rhombohedral K8At5Br3 (R-3m), K(i), under the most favorable growth conditions for the defect
functional: r2SCAN+rVV10 with HSE06 band edges
remark: further charges may be stable
defect formation energy at the valence band maximum (q = +1): -2.15 eV
defect formation energy at the valence band maximum (q = -1): 6.32 eV

ScNbN (P4/nmm)
functional: r2SCAN
shear modulus G: 56 GPa
modulus of elasticity: 152 GPa

hexagonal lithium phosphide (P63/mmc), O(P), under the most favorable growth conditions for the defect
functional: r2SCAN with HSE06 band edges
defect formation energy at the valence band maximum (q = +1): 0.21 eV
defect formation energy at the valence band maximum (q = 0): 1.48 eV

AuAg2In (Pmmm)
functional: PET-MAD-S 1.6 (machine-learned potential)
remark: without LO-TO splitting
highest Γ-point phonon frequency: 143 1/cm

cubic ordered Cd0.75Zn0.25Te (P-43m), V(Cd), under the most favorable growth conditions for the defect
functional: r2SCAN+rVV10 with HSE06 band edges
formation energy for E_F in the middle of the band gap: 0.93 eV

orthorhombic Ni4AlGe (Pmc21), In(Al), 1 out of 4
functional: rev-vdW-DF2
remark: doubtful: it includes the strain energy of another functional's geometry
substitution energy: 1.6 eV

orthorhombic mercury selenide (Cmc21)
functional: SOGGA
volume per atom: 29 Å3/atom
expt.: HgSe (F-43m): volume = 27.98 Å³/atom (diffraction)

SnGeO2F4 (P-1), (001) surface
functional: band alignment in G0W0 (on r2SCAN's bands)
surface ionization energy (G0W0): 12.45 eV
E_vac − E_CBM (G0W0, most stable face): 6.46 eV

trigonal LaYCu2Ga2 (P-3m1)
functional: HSE06
volume per atom: 21 Å3/atom

BaAu2GeSe3S (P1)
functional: r2SCAN and r2SCAN+rVV10
remark: signs depend on the cell's orientation
EO coefficient r21: 7.84 pm/V
EO coefficient r31: -6.52 pm/V
EO coefficient r62: 3.24 pm/V
EO coefficient r53: -2.26 pm/V
EO coefficient r12: 1.41 pm/V
EO coefficient r61: 1.16 pm/V

orthorhombic Sc2Ge5 (Pmm2)
functional: r2SCAN
volume per atom: 21 Å3/atom

Li3NbO4(100)/KPrS2(10-14) stack
functional: r2SCAN+rVV10 with HSE06 band edges
remark: 4f levels left out
E_v(film) - E_v(substrate): -2.18 eV
E_c(film) - E_c(substrate): 0.23 eV

monoclinic C4H9NO4S (Pc)
functional: r2SCAN+rVV10
CBM effective mass: 2.80 m_0

trigonal FrTh2As3 (P-3m1)
functional: r2SCAN+rVV10
bulk modulus K: 51 GPa

L12 Mn3Ir (Pm-3m), 600 K
functional: r2SCAN
remark: These force constants put the top of the spectrum at 283 cm⁻¹, where frozen waves give 303, so the fit is doubtful
ω at 50% κ_ph accumulation: 94 1/cm
ω at 90% κ_ph accumulation: 213 1/cm

Ba2Cu7(AsO4)6 (P-1)
functional: r2SCAN+U
shear modulus G: 39 GPa
modulus of elasticity: 102 GPa

CaV0.75Fe0.25O3 (Pnma), random alloy
functional: r2SCAN+U
formation energy per atom: -2.8 eV per atom

tetragonal AgMn2AlTe4 (I-4)
functional: the RPA on the spins' coupling (on r2SCAN+U's orbitals)
energy of antiparallel relative to parallel spins in the random phase approximation: -30 meV per magnetic atom
J_RPA for the M–X–M superexchange path: -7.4 meV

trigonal Mg2Sc2O5 (P-3)
functional: r2SCAN
volume per atom: 11 Å3/atom

tetragonal K3Zn2F7(101) (I4/mmm), terminated by a half layer of K, with F, K and F beneath, from the bulk band edges
functional: HSE06
surface ionization potential (IP): 7.1 eV

GeVMoO6 (Pc)
functional: r2SCAN+U shifted to the HSE06 gap
calculated energy difference ΔE (absorption onset minus band gap): 0.34 eV
direct absorption edge (α = 10 μm⁻¹): 1.53 eV
photovoltaic efficiency limit of a 0.5 μm film from direct optical transitions: 22.6 %

hexagonal Th3C2Cl (P63/mmc)
functional: the Boltzmann equation for a metal (on r2SCAN's electron-phonon coupling, with PBEsol's spin-orbit correction)
electronic mean free path ℓ at room temperature from r²SCAN, with any spin–orbit coupling correction included: 2.5 nm
phonon-limited electrical resistivity at room temperature (r2SCAN, including any spin-orbit correction): 106.50 μΩ-cm
r2SCAN resistivity of a square wire of width 8 nm at room temperature, including any spin-orbit correction: 98.4 μΩ-cm
electron mean free time in the Drude model at room temperature: 5.51 fs
r2SCAN electrical resistivity anisotropy ratio (max/min, including any SOC correction): 2.77
r2SCAN electron-phonon resistivity at room temperature in the lowest-resistivity direction, including any SOC correction: 83.81 μΩ-cm

tetragonal lithium boron nitride (P42/mnm), at p = 10 GPa
functional: SOGGA
remark: without LO-TO splitting
highest Γ-point phonon frequency: 1768 1/cm

hexagonal Mg2Ni3Rh (P63/mmc)
functional: r2SCAN
Ni 3d PDOS at E_F (states/eV/Ni atom): 0.62
Rh 4d PDOS at E_F (states/eV/Rh atom): 0.56

trigonal PaHfMoO6 (P-31c)
functional: HSE06
calculated smallest valence-to-conduction band separation at the same k-point: 3.12 eV

triclinic LiSiH6I (P1)
functional: r2SCAN+rVV10
in-plane conduction-band effective mass: 0.67 m_0
m_e* (DOS): 0.62 m_0
conduction band effective density of states N_c at room temperature: 1.2e+19 per cm³
ΔE to next CB: 0.68 eV
valence-band hole effective mass: 9.9 m_0
in-plane hole effective mass m*_h,∥: 15 m_0

rhombohedral Sr2PtCu (R3m)
functional: r2SCAN+rVV10
unscreened intraband plasma energy: 4.03 eV
lowest bare plasma energy over all polarisations: 3.85 eV
plasmonic quality factor −ε_1/ε_2 at 633 nm: 0.41
percentage of solar radiation absorbed by an opaque slab: 46 %
luminous transmittance T_lum for a 10 nm thin film: 50 %

trigonal BiAlTeO6 (P312), free carriers (electrons)
functional: r2SCAN+SOC
Seebeck coefficient S at T = 600 K and doping concentration 1e+18 cm⁻³: -574 μV/K
Seebeck coefficient S at T = 600 K and doping concentration 1e+19 cm⁻³: -378 μV/K
Seebeck coefficient S at T = 600 K and doping concentration 1e+20 cm⁻³: -199 μV/K
Seebeck coefficient S at T = 600 K and doping concentration 1e+21 cm⁻³: -76 μV/K

monoclinic HfO2 (P21/c), N on O's site next to Ti on Hf's site
functional: r2SCAN
remark: the host may rearrange around N_O–Ti_Hf(+5)
(3+/5+) defect level above the top of the valence band: 0.11 eV

monoclinic V2OF4 (C2/c)
functional: r2SCAN+U
mean Bader basin volume V_Bader of V: 8.3 Å^3
mean Bader basin volume V_Bader of O: 14.6 Å^3
mean Bader basin volume V_Bader of F: 12.7 Å^3

tetragonal Zn15Be16SnTe32 (I-4m2)
functional: HSEsol
formation energy per atom: -0.5 eV per atom

hexagonal Sr5(O2)(PO4)3 (P63/m)
functional: HSE06
largest magnitude of the magnetisation integrated over one O-centred atomic sphere: 0.33 Bohr magnetons